Computed values

Cs2NaCoC6N6 (space group Fm-3m, no. 225), under biaxial strain of +3.6% in the (001) plane, other dimensions fixed
functional: hybrid DFT (HSE06)
theoretical smallest direct gap: 6.748 eV
energy relative to the unstrained cell: 7.437 meV/atom
mean in-plane stress, positive in tension: 1.488 GPa

GaAl2N3 (gallium aluminum nitride) (space group I-4m2, no. 119), pressure: 3 GPa
functional: RS-DDH
theoretical smallest direct gap: 5.071 eV
experiment: GaAl2N3 (alloy, P63mc): band gap 4.87 eV (film, optical transmittance and reflectance)

SnGeO4 (space group Cmmm), +1.5% biaxial strain in the (001) plane
functional: hybrid DFT (HSE06)
theoretical smallest direct gap: 2.753 eV

ordered GaTe0.5S0.5 (space group P63mc, no. 186), pressure: 1 GPa
functional: DFT-LDA
theoretical smallest direct gap: 0.463 eV

LiSr2AgAs2 (space group P-6m2), on the lattice of LiSr2AgP2
functional: DFT (r2SCAN)
theoretical smallest direct gap: 0.902 eV

C4H12I4N2 (space group P-1, no. 2)
functional: r2SCAN+SOC
theoretical smallest direct gap: 1.878 eV

C8H26Al2N4 (space group P-1, no. 2), +2% (001) biaxial strain
functional: HSE06+D3
theoretical smallest direct gap: 5.119 eV

CsHSe (11-20) surface (space group R3m, no. 160), 14.0-Å-thick slab
functional: sX-LDA
theoretical smallest direct gap: 3.155 eV

C6H12As2O8 (space group P-1, no. 2)
functional: HSE06+D3
theoretical smallest direct gap: 3.484 eV

RbC2N2Br (space group C2/m, no. 12)
functional: hybrid DFT (HSE06)
theoretical smallest direct gap: 6.750 eV

Cd3Zn3Se5Te (space group P3m1, no. 156)
functional: hybrid DFT (HSE06)
theoretical smallest direct gap: 1.354 eV

Sc4TiO8 (scandium titanium oxide) (space group C2/m, no. 12)
functional: DFT (PBEsol)
theoretical smallest direct gap: 3.014 eV